Ag1 S1 Tl1 (space group No. 187) was studied in B3PW91, where its computed energy gap equals 0.9 eV. Sm-type Li(0001) (thickness t = 22.3 Å) was studied in HSE06, where its computed energy gap equals 0.0 eV. Measurements on bulk Li (R-3m) find a band gap of 0 eV (a metal, no gap). Al2 Ba1 Si2 (space group No. 164) was studied in HSE06, where its computed energy gap equals 0.0 eV. O12 Pd1 Pu3 Rb2 (space group No. 12) was studied in HSE06, where its computed energy gap equals 0.5 eV. Ni1 Ta1 (space group No. 129) ((001) plane strained biaxially by -0.75%) was studied in LDA, where its computed energy gap equals 0.0 eV. Within r2SCAN, Cu1 Mg2 Pd1 (space group No. 123) is found to have a computed energy gap of 0.0 eV. Fr3RbBrCl3 (space group Amm2) (on the lattice of Fr3KBrCl3) was studied in HSE06, where its computed energy gap equals 5.3 eV. Cd1 P2 Sr2 (space group No. 36) was studied in HSE06, where its computed energy gap equals 1.7 eV. Within HSE06, Br1 Ca1 Cl4 Na1 Sn1 (space group No. 8) is found to have a computed energy gap of 2.7 eV. Within HSE06, Ge1 Pd3 Si4 (space group No. 146) is found to have a computed energy gap of 0.0 eV. O3 V1 Zn1 (space group No. 62) was studied in HSE06, where its computed energy gap equals 2.1 eV. ordered Mg2.5Zn0.5N2 (space group No. 59) was studied in HSE06, where its computed energy gap equals 2.1 eV.